r²SCANh predicts that Gd2O3 in Ia-3 (on the r2SCAN structure) has a theoretical Eg of 4.86 eV. Experiment gives it a band gap of 5.3 eV (approximate). LAK gives ordered Cd₀.₆Mg₀.₄Se in R3m a theoretical Eg of 1.85 eV. HISS predicts that HgMoO₄ in C2/c (with the lattice vectors of MnMoO₄) has a theoretical Eg of 3.36 eV. r²SCAN+rVV10 predicts that BaSnS in P4/nmm has a theoretical Eg of 0.00 eV. r2SCAN meta-GGA predicts that FeNi₃Zn in C2/m has a theoretical Eg of 0.00 eV. HSE06 hybrid DFT gives CrSiO₃ in C2/c a theoretical Eg of 2.49 eV. optB88-vdW predicts that NiAgIr₃ in Cm has a theoretical Eg of 0.00 eV. HISS predicts that La₂PtPd (112̄0) in R3̄m (film thickness 6.3 Å) has a theoretical Eg of 0.00 eV. GW (G0W0 from r²SCAN) predicts that BaAl₂Si₂O₈ in P3̄ has a theoretical Eg of 8.28 eV. HSE06 hybrid DFT gives BaIrAuBi₂ in P2₁/m a theoretical Eg of 0.00 eV. rVV10 gives a sheet of In2Te5(II) in C2/c (2 layers) a theoretical Eg of 0.81 eV. HSE06 hybrid DFT predicts that YCoZn₄ in F4̄3m has a theoretical Eg of 0.00 eV. HSE06 hybrid DFT predicts that ordered SnSe₀.₅S₀.₅ in P2₁/m has a theoretical Eg of 0.94 eV. HSE06 hybrid DFT gives Ba₃Lu₄O₉ in R32 (shear strain of +3.6% between the [112̄0] and [11̄00] directions) a theoretical Eg of 4.70 eV. When unstrained Ba3Lu4O9 (R3) is measured, the band gap is 5.64 eV (powder, diffuse reflectance). r2SCAN meta-GGA gives BaCuZnAl in R3m a theoretical Eg of 0.00 eV. HSE06 hybrid DFT predicts that BaHg2F6 in P-31m has a theoretical Eg of 4.14 eV. r2SCAN meta-GGA predicts that CaLaCu₂ in Amm2 has a theoretical Eg of 0.00 eV. r²SCAN+U gives BaCr2Nb2O11 in C2 a theoretical Eg of 0.65 eV. HSE06 hybrid DFT predicts that Cu₃AgGe₂S₄Se₂ in P1 has a theoretical Eg of 1.30 eV. HSE03 gives Y₃Au₂Ge in P4/mmm a theoretical Eg of 0.00 eV. DFT (PBEsol) gives MgFePd₆ in P4/mmm a theoretical Eg of 0.00 eV. HSE06 hybrid DFT predicts that 4H-BaMnO₃ has a theoretical Eg of 3.38 eV. HSE06 hybrid DFT gives TlZnCdBO3Cl2 in R3 (at 0.5 GPa) a theoretical Eg of 4.51 eV. r2SCAN meta-GGA predicts that ScCo5P2 in Immm has a theoretical Eg of 0.00 eV.